First-principles data

Calculations on cubic ordered Hf0.75Ti0.25C (Pm-3m, No. 221) with r2SCAN yield a density of states at the Fermi energy of 0.12 per eV per atom.
Calculations on the Bi3Se4 (0001) (R-3m)/Hf (0001) (P6_3/mmc) interface with r2SCAN+rVV10 yield an ideal work of separation of 3.11 J/m2, a minimum atom–atom distance between film and substrate of 2.60 Å and a ΔΦ (Bi3Se4 relative to Hf) of 0.0957 eV.
Experimentally, AlI3 (P21/c) has a volume of 41.17 Å³/atom (diffraction). With HSEsol, we obtain for AlI3 (P21/c) an atomic volume of 42.8 A^3/atom.
With r2SCAN, we obtain for rhombohedral CaAl2As2O7 (R32, No. 155) an Al–O nearest-neighbor distance of 1.70 Å, an As–O nearest-neighbor distance of 1.79 Å and a Ca–O nearest-neighbor distance of 2.44 Å.